Simulation summary

thulium(III) sulfide in Pnma by r2SCAN -> cell volume per atom 20.6 Å^3/atom [expt.: Tm2S3 (R-3c): volume 24.11 Å³/atom (diffraction)]
Ti5S8 in C2/m by r2SCAN -> per-axis rms displacement of Ti atoms from equilibrium at 0 K 0.046 Å, per-axis rms displacement of S atoms from equilibrium at 0 K 0.048 Å
Ba2Ga5Ge3 in P-4m2 by r2SCAN -> color coordinate L* 82, colour parameter a* -2, CIELAB b* -1, CIE 1976 a,b chroma 2
Mg3Au4Ga in P4/mmm by r2SCAN -> unscreened free-carrier plasma energy ħω_p 7.69 eV, smallest eigenvalue of the unscreened plasma frequency tensor 7.36 eV, plasmonic quality factor −ε1/ε2 at 633 nm 1.5, percentage of solar radiation absorbed by an opaque slab 18 %, visible transmittance T_vis at a film thickness of 10 nm 18 %, hyperbolic window width 0.00 eV